Calculated properties

LaCoNiGe2 (I-4m2) was studied in r2SCAN, where its atomic volume equals 17.4 Å³ per atom.

Within r2SCAN, Al2Zn4Mg (I4/mmm) is found to have an unscreened plasma energy of the conduction electrons of 7.80 eV, a minimum unscreened ħω_p over polarizations of 7.65 eV, a lowest plasmon energy of 13.53 eV, a plasmonic figure of merit −ε′/ε″ at 633 nm of 1.2, a solar absorptance of an opaque sample of 17 % and a visible transmittance T_vis at a film thickness of 10 nm of 10 %.

Within BEEF-vdW, Ni7Fe6Mn (P4/mmm) (remark: doubtful: it includes the strain energy of another functional's geometry) is found to have a formation energy per atom of -0.02 eV per atom.

Within r2SCAN+rVV10, GaRb2CsAs2 (Ibam) is found to have a 4p-projected electron count per Ga site in the occupied bands of 1.9, a 4s-projected electron count per As site in the occupied bands of 1.6, a mean energy of the filled arsenic 4s states measured from the valence band edge of -9.50 eV, a 4p-projected electron count per As site in the occupied bands of 4.3 and a mean energy of the filled arsenic 4p states measured from the valence band edge of -1.28 eV.

Within r2SCAN+rVV10, the Li3BrI2 (100) surface (Imm2) (10.9 Å thick film) is found to have a surface ionization potential of 6.84 eV.

NiYSb (F-43m) was studied in r2SCANh, where its atomic volume equals 21.0 Å³ per atom. Measurements on it find a volume of 20.96 Å³/atom (diffraction).

Sn2InAgBa (I-4m2) was studied in r2SCAN, where its unscreened plasma energy of the conduction electrons equals 2.88 eV, its minimum unscreened ħω_p over polarizations equals 2.59 eV, its lowest plasmon energy equals 11.01 eV, its solar absorptance of an opaque sample equals 44 %, its visible transmittance T_vis at a film thickness of 10 nm equals 20 % and its spectral extent of optical hyperbolicity equals 0.00 eV.

Within TM, PtSe (R3m) is found to have an atomic volume of 18.9 Å³ per atom.

Within r2SCAN, HfMg2O4 (C2/m) (calculated at 300 K) is found to have a single-grain lattice thermal conductivity κ_l (a axis, 100 nm grain) of 4.3 W/(m K), a b-axis κ_ph within one 100 nm crystallite of 10 W/(m K) and a lattice contribution to the thermal conductivity along c within one grain of size 100 nm of 5.1 W/(m K).

Within r2SCAN, HgMg3O4 (Cmmm) (calculated at 300 K) is found to have a frequency at 50% cumulative lattice thermal conductivity for 100 nm grains of 146 cm⁻¹ and a frequency at 90% cumulative lattice thermal conductivity for 100 nm grains of 378 cm⁻¹.

Au2KRb3H6 (P-3m1) was studied in r2SCAN, where its energy above hull (E_hull) equals 46 meV/atom, its cohesive energy of the solid equals 2.25 eV per atom, its density equals 4.28 g cm⁻³ and its formation energy E_f calculated with spin–orbit coupling (SOC) equals -0.258 eV per atom.

Within r2SCAN+rVV10, La2Te5 (Cmcm) is found to have a d_NN(Te–Te) of 3.16 Å and a d_NN(La–Te) of 3.27 Å.

Within r2SCAN+rVV10, TiY3Tl3S8 (R-3m) is found to have a formation energy per atom of -1.65 eV per atom.

CuPtSr2 (Amm2) was studied in r2SCAN, where its 5d-projected electron count per Pt site in the occupied bands equals 9.5, its occupied Pt 5d band center relative to the Fermi level equals -2.89 eV, its 3d-projected electron count per Cu site in the occupied bands equals 9.9 and its occupied Cu 3d band center relative to the Fermi level equals -2.82 eV.

the Ga2Ti5N (110) surface (I4/mmm) was studied in r2SCAN, where its specific surface energy equals 1.73 J m-2.

Within r2SCAN+rVV10, ScI4 (P-1) is found to have a 3d-projected electron count per Sc site in the occupied bands of 1.7, a 5p-projected electron count per I site in the occupied bands of 5.2 and a mean energy of the filled iodine 5p states measured from the valence band edge of -1.69 eV.